Simulation summary

- orthorhombic PdGe: DFT-r2SCAN (remark: metallic, and in good metals electrons carry most of the heat) electronic contribution to the thermal conductivity at 300 K (Wiedemann–Franz law) 48 W/m-K, ratio of bulk to shear moduli (K/G) 2.63, vl 4.73 km/s, shear wave velocity 2.38 km/s, average sound velocity 2.66 km/s, θD 314 K, amorphous limit of the lattice thermal conductivity 0.83 W/m-K [experimental value: Debye temperature = 299 K (orthorhombic MnP-type, ceramic, calorimetric, low-temperature specific heat fit below 6 K)]
- Sc₃InS₆ (R3), chromium substitutional on scandium (CrSc), 3a site (0, 0, 0.2), most favorable growth conditions for the defect: r2SCAN with HSE06 band edges midgap formation energy 0.31 eV
- V₂WO₆ (P4₂/mnm): DFT-HSE06 high-frequency dielectric constant ε∞ 6.14, optical refractive index 2.48, birefringence Δn 0.018, below-gap reflectance 0.180, electronic contribution to the polarizability 14.5 Å³ per formula unit
- LaPS₄ (P2₁/m): r2SCAN+rVV10 shifted to the HSE06 gap direct absorption edge (α = 1 μm⁻¹) 3.64 eV, calculated absorption threshold measured from the band-gap energy 0.56 eV, direct absorption edge (α = 10 μm⁻¹) 4.08 eV, optical absorption coefficient for vertical transitions at a wavelength of 589 nm 0.00 per μm, photovoltaic efficiency limit of a 0.5 μm film from direct optical transitions 1.2 %
- Au₁₂TlSn₆ (R-3): r2SCAN+rVV10 cell volume per atom 22 A^3/atom
- MoAl₃ (C2/m), absolute temperature 600 K: DFT-r2SCAN percentage ratio of third-order to harmonic forces under classical thermal sampling 17, four-phonon share of heat-carrying phonon scattering in per cent 6, coherence contribution to lattice thermal conductivity in percent 10
- LiI·H₂O (Pmma): r2SCAN+rVV10 mean Bader effective charge QB of Li 0.91 e, mean Bader effective charge QB of O -1.30 e, mean Bader effective charge QB of H 0.60 e, mean Bader effective charge QB of I -0.80 e
- NiMn₂V₃(PO₄)₆ (R3): r2SCAN+U ΔHf -2.4 eV/atom
- B₂SeS₂ (C2/c): r2SCAN+rVV10 calculated minimum direct band gap 1.17 eV
- Ba2LuIrO6 (Fm-3m): DFT-r2SCAN local magnetic moment on Ir 0.84 μB, local magnetic moment on O 0.12 μB
- monoclinic Ga₂O₃, tin–germanium complex (SnGa–GeGa): DFT-HSE06 total magnetisation (charge state +2) 0 μB
- ZrCuAl (P-62m): DFT-r2SCAN CIE 1976 lightness 79, CIELAB a* -1, color parameter b* 1, CIELAB chroma 1
- Li₂SiSSe₂ (Imm2): DFT-HSE06 lowest optical-branch frequency at the BZ center (negative for an imaginary mode) 55.64 cm^-1
- Mg₃BiSb (P3m1): r2SCAN and r2SCAN+rVV10 max. polar LO freq. 250 cm^-1
- Sr11InSb9 (Iba2): r2SCAN+rVV10 ratio of bulk to shear moduli (K/G) 1.48, vl 3.65 km/s, shear wave velocity 2.17 km/s, average sound velocity 2.41 km/s, θD 221 K, amorphous limit of the lattice thermal conductivity 0.42 W/m-K
- CO₂ phase III: BEEF-vdW lowest optical-branch frequency at the BZ center (negative for an imaginary mode) 55.96 cm^-1
- NbMnSn4 (P6222): r2SCAN+SOC magnetocrystalline anisotropy constant 0.95 MJ/m³, magnetic anisotropy energy (MAE) 0.78 meV per magnetic atom, μ₀H_a 7.9 T, dimensionless magnetic hardness (κ) 3.60, theoretical (BH)_max 18 kJ/m³, magnetic polarization J (spin only) 0.30 T
- LiCu₂Mg₂Be₂Al₃S₁₀ (P2₁): DFT-r2SCAN G-modulus 33 GPa, modulus of elasticity 86 GPa
- cubic BaSnO₃ (Pm-3m), chlorine substitutional on oxygen (ClO): r2SCAN with HSE06 band edges (remark: further charges may be stable) (+1/0) defect level above the top of the valence band 2.50 eV, (+1/0) defect level below the bottom of the conduction band 0.01 eV
- SrCuCmS₃ (Cmcm): DFT-r2SCAN mean Sr Bader volume 19.0 Å3, mean Cu Bader volume 13.4 Å3, average Bader volume of Cm 18.8 Å3, mean S Bader volume 28.0 Å3
- AgMgInTe3 (Cm): DFT-r2SCAN (remark: doubtful) hole conductivity effective mass (directional harmonic mean) 0.627 m0
- CsInF₂Cl₂ (P4/mmm): PET-MAD-S 1.6 (machine-learned potential) lowest optical-branch frequency at the BZ center (negative for an imaginary mode) 45.01 cm^-1
- Ge₃Cl₄Br₂ (P-3m1): GLLB-SC me* 0.59 m0
- Sr₂DyMoO₆ (P2₁/c): DFT-HSE06 (remark: 4f moments left out; the magnetic order is undecided) total magnetic moment per atom 0.1 μB per atom